Calculated properties

Hf5Te4(110) [I4/m] on a Cu(100) [Fm-3m] substrate / r2SCAN+rVV10 / W_sep: 1.80 J m-2 / smallest cross-interface atomic separation: 2.62 angstrom / contact potential difference Φ(Hf5Te4) − Φ(Cu): -1.10 eV
Li3Zn2Be2Al3S10 (space group P1) / G0W0 with spin-orbit coupling / calculated E_gap: 5.45 eV
Cd3SiO5 (space group P4/nmm, no. 129), Cl on the O site, 2c site (0.25, 0.25, 0.89), most favorable growth conditions for this defect / r2SCAN with HSE06 band edges (remark: further charges may be stable; Its formation energy is below zero at every Fermi level, so either the crystal takes up this defect in bulk, or a competing phase that would limit it isn't listed) / formation energy E_f of the defect with charge +1 for a Fermi level at the top of the valence band: -2.43 eV
CsRb2Mo3F12 (space group R-3m, no. 166) / r2SCAN+U / formation energy: -2.89 eV per atom
C14H12N4PbS2 (space group Pc, no. 7) / hybrid DFT (HSE06) / calculated minimum direct band gap: 4.12 eV / calculated electronic band gap Eg with SOC included: 3.97 eV / calculated minimum direct band gap with spin-orbit coupling: 4.08 eV
(110)-oriented Ag2CdGeSe4 surface (space group I-4, no. 82) / the study of adsorption in HSE06 (starting from r2SCAN+rVV10's structures) / Ead of O using HSE06: 2.21 eV / Ead of S using HSE06: 0.67 eV / E_ads(O) − E_ads(S) (HSE06): 1.54 eV
β-SrHfS3, H interstitial defect / r2SCAN with HSE06 band edges / (+/−) thermodynamic transition level above the valence band edge: 2.15 eV / (+/−) thermodynamic transition level below the conduction band edge: 0.17 eV
AgSbO3 (space group Fd-3m), on the r2SCAN structure / r2SCANh / calculated E_gap: 1.84 eV [observed: optical gap 2.3 eV (at room temperature, by spectroscopic ellipsometry, on a polished pressed pellet)]
SrCaSi4 (space group I-4m2) / SOGGA / DOS within ~0.2 eV of EF: 0.270 states/eV per atom
ScO (space group Fm-3m) / DFT (r2SCAN) / Sc 3d projected DOS at the Fermi level (states/eV per Sc atom): 0.81 / O 2p projected DOS at the Fermi level (states/eV per O atom): 0.070
Ti2FeCo3 (space group P-3m1, no. 164) / DFT (r2SCAN) / density of states at the Fermi level: 0.47 per eV per atom
ThSe2 (space group P4/nmm, no. 129) / DFT (PBEsol) / volume: 25.2 A^3/atom [observed: ThSe2 (Pnma): volume 25.41 Å³/atom (diffraction)]